First-principles data

Crystal; Symmetry; lab value; Theory; Volume [Å³ per atom]
Ni5GeSe2; I4/mmm; -; r²SCAN+rVV10; 14
double perovskite Sr2MnMoO6; P2_1/c; volume = 12.81 Å³/atom (diffraction); r²SCAN+U; 13